Simulation summary

## Na2LuMoO4(PO4) in Ibca, Mg on Na's site, in the growth that favours it most
r²SCAN with HSE06 band edges results
remark: further charges may be stable
ΔH_f (E_F = E_VBM + E_g/2): -0.04 eV

## Ni6 Sc3 Si2 in Im-3m
r²SCAN results
bulk modulus B_0: 149 GPa

## Al1 Ba1 F6 Na1 in Pna21
r²SCAN results
formation energy relative to the convex hull: 2 meV per atom
cohesive energy per atom: 5.18 eV atom⁻¹
D_calc: 4.02 g/cm³

## Cu3 La3 Sb4 in I-43d, hole carriers
r²SCAN+SOC results
remark: The undoped crystal's own electrons and holes change the coefficient by 10 μV/K or more up to 10¹⁹ per cm³ at 600 K and up to 10²⁰ at 900 K, and the second set's often at heavier doping and lower temperature too. Those values, of which some even have their sign reversed, hang on the gap, and on giving electrons and holes the same relaxation time. r2SCAN usually makes a gap too narrow. HSE06 gives these bands a gap of 0.40 eV
thermopower at 900 K for a doping level of 1e+18 cm⁻³: -91 μV/K
thermopower at 900 K for a doping level of 1e+19 cm⁻³: -17 μV/K
thermopower at 900 K for a doping level of 1e+20 cm⁻³: 247 μV/K
thermopower at 900 K for a doping level of 1e+21 cm⁻³: 113 μV/K

## Bi4 Pd4 Zr3 in I-42m
HSE06+SOC results
Seebeck coefficient at zero doping and T = 300 K: -320 μV/K
Seebeck coefficient at zero doping and T = 600 K: -155 μV/K
Seebeck coefficient at zero doping and T = 900 K: -126 μV/K

## vanadium antimonate in I41md, start: HSE06
spin-polarised G₀W₀@HSE06 (with r²SCAN+U's spin-orbit coupling added) results
SOC-corrected G₀W₀ bandgap (HSE06 starting point): 2.16 eV
CBM spin splitting (G0W0+SOC, HSE06 starting point): 0.27 eV
separation between the CBM and the lowest empty d state in spin-orbit-corrected one-shot GW starting from HSE06: 1.14 eV

## Pt2 S1 Se5 Zr1 in P3m1, uniaxially strained by +0.75% along [0001]
GFN1-xTB (tight binding) results
remark: doubtful: it relaxed to a cell whose proportions differ from the given one's by over 8%; without LO-TO splitting
maximum zone-center phonon frequency (no LO-TO splitting): 262 cm⁻¹

## Ca1 Hf1 O7 Si2 in C2, temp. 300 K
r²SCAN results
phononic part of the thermal conductivity for heat flow along the crystallographic a axis: 2.9 W/m-K
lattice contribution to the b-axis thermal conductivity: 2.4 W/m-K
lattice thermal conductivity along the c axis: 3.6 W/m-K

## Al2 Ge1 Te4 in I-4, n-type carriers
r²SCAN+SOC results
remark: The undoped crystal's own electrons and holes change the coefficient by 10 μV/K or more up to 10¹⁸ per cm³ at 600 K and up to 10¹⁹ at 900 K, and the second set's often at heavier doping and lower temperature too. Those values hang on the gap, and on giving electrons and holes the same relaxation time. r2SCAN usually makes a gap too narrow. HSE06 gives these bands a gap of 0.88 eV
thermopower at 300 K for a doping level of 1e+18 cm⁻³: -487 μV/K
thermopower at 300 K for a doping level of 1e+19 cm⁻³: -291 μV/K
thermopower at 300 K for a doping level of 1e+20 cm⁻³: -121 μV/K
thermopower at 300 K for a doping level of 1e+21 cm⁻³: -42 μV/K

## Co1 Mg1 Ru1 Si1 in F-43m
r²SCAN results
relative change in magnetic moment per unit volumetric strain, (dM/M)/(dV/V): 8.77
K: 170 GPa

## Ba2PtAu in Amm2
PET-OMat-S (machine-learned potential) results
minimum optical phonon frequency ω_min at the Γ point (imaginary modes negative): 50.15 cm⁻¹

## Al5 Fe2 La1 in Immm
r²SCAN results
C44: 49.3 GPa
C55: 54.1 GPa
C66: 77.0 GPa

## Ba4 S1 Se3 in Pmmm
r²SCAN+rVV10 results
calculated E_g^dir: 2.32 eV

## Br6 H2 Tc1 in C2/c
r²SCAN+rVV10 shifted to the HSE06 gap results
calculated optical absorption onset relative to E_g: 0.04 eV
direct-transition absorption onset at α = 10 × 10⁴ cm⁻¹: 2.68 eV
α_direct at λ = 589 nm: 0.00 per μm
photovoltaic efficiency limit of a 0.5 μm film from direct optical transitions: 13.0 %

## Ag1 As3 K2 Se6 in P21/c, nitrogen incorporated on the selenium sublattice (N_{Se}), Wyckoff 4e, x = 0.22, y = 0.09, z = 0.92
DD-RSH-CAM results
trap level E_t − E_v (+/0): 0.13 eV
trap depth E_c − E_t (+/0): 2.44 eV
trap level E_t − E_v (0/-): 0.85 eV
trap depth E_c − E_t (0/-): 1.72 eV

## As3 La6 S1 Se2 in C2/m
r²SCAN+rVV10 results
absorption cross section per unit volume of a small sphere in water from 400 to 700 nm: 9.2 μm²/μm³
absorption cross section per unit volume of a small sphere in water from 700 to 1350 nm: 23 μm²/μm³

## a-Al27.7Li9.1Sr8.6O54.6
r²SCAN+rVV10 results
remark: a learned potential made the glass; this method failed its lab check; its conductivities tend to be low
Allen–Feldman thermal conductivity κ_AF at T = 600 K: 1.19 W/m-K

## cupric oxide in I4/m
r²SCAN results
formation energy relative to the convex hull: 86 meV per atom
cohesive energy per atom: 4.05 eV atom⁻¹
D_calc: 5.85 g/cm³
measured: CuO (C2/c): density 6.45 g/cm³ (298 K); CuO (monoclinic, C2/c): cohesive energy 3.8272 eV per atom (0 K)

## orthorhombic magnesium silicon nitride, vacancy on the nitrogen sublattice (V_{N}), Wyckoff 4a (0.11, 0.16, 0.42), at the chemical potential limit that most favors the defect
r²SCAN with HSE06 band edges results
formation energy at the VBM for charge state -3: 18.98 eV

## bismuth manganite in Cc
HSE06+D3 results
calculated E_g^dir: 1.94 eV
D_calc: 7.66 g/cm³
formation energy with respect to competing phases: 31 meV per atom
measured: BiMnO3 (monoclinic distorted perovskite, C2/c): band gap 0.9 eV (powder, soft X-ray emission and absorption); BiMnO3 (perovskite): density 8.43 g/cm³ (from unit-cell volume)

## FeSi-type ruthenium monosilicide, uniaxially strained by +1.6% along [110]
HSE results
calculated direct band gap: 0.846 eV
strain-induced change in total energy: 3.417 meV per atom
tension-positive uniaxial stress: 5.283 GPa
measured: unstrained RuSi (P213): band gap 0.26 eV (electrical transport)

## Ge3 Ni1 Pr1 in I4mm, (100) slab
RPBE results
remark: relaxed again to a volume 10% larger than its try's
DFT (RPBE) adsorption energy for H*: 0.15 eV
RPBE E_ad(CH3): 0.90 eV
energy of adsorption of H minus that of CH3 using the Hammer–Hansen–Nørskov revised PBE (RPBE) functional: -0.75 eV

## 3R graphite (carbon), temp. 600 K
r²SCAN+rVV10 results
remark: metallic, and in good metals electrons carry most of the heat; the lattice part leaves out scattering by electrons, so may be too high
phonon thermal conductivity: 370 W/m-K
κ_lat without phonon-isotope scattering: 380 W/m-K
κ_lat (grain size 100 nm): 210 W/m-K
phonon thermal diffusivity: 120 mm²/s
isochoric heat capacity Cv: 3.12 MJ/(m³ K)
heat-capacity-weighted anharmonic linewidth-to-frequency ratio in percent: 0.44

## K2TiOs3O12 in C2
r²SCAN results
shortest Os–O bond length: 1.78 Å
shortest Ti–O bond length: 1.83 Å
shortest K–O bond length: 2.82 Å

## B4 Ca1 Cr1 in Cmmm
r²SCAN results
maximum local magnetic moment: 2.06 Bohr magnetons
saturation magnetization: 0.00 T
FM stabilisation energy against the most favourable competing order: -262 meV per magnetic atom

## In1 O3 Tl1 in R-3
r²SCAN results
ab-plane hole mass: 4.1 m_e
hole effective mass along the c axis: 3.0 m_e

## Sr2Ir2Al3 in C2/m
r²SCAN results
Bader partial charge averaged over Sr sites: 1.31 e
Bader partial charge averaged over Ir sites: -3.46 e
Bader partial charge averaged over Al sites: 1.43 e

## BaCdIn3 in I-4m2, -2% uniaxial strain along [100]
HSE results
volume: 29.2 A^3/atom

## Co2 S1 Se1 in P2
r²SCAN+rVV10 results
C11: 94.8 GPa
C12: 13.1 GPa
C13: 12.1 GPa
C22: 34.1 GPa
C23: 9.4 GPa
C33: 68.2 GPa

## Ca4Ta2O9 in P21/c, interstitial H
r²SCAN with HSE06 band edges results
trap level E_t − E_v (+/-): 4.24 eV
trap depth E_c − E_t (+/-): 1.34 eV

## O6 Si2 Zr1 in P-31m
WC results
remark: doubtful: it includes the strain energy of another functional's geometry
E_f: -3.00 eV atom⁻¹

## Co2 H6 Hf1 Th1 in R-3m
r²SCAN results
worst-axis ρ_0λ: 61.1 ×10⁻¹⁶ Ω m²
current spin polarization: 100 %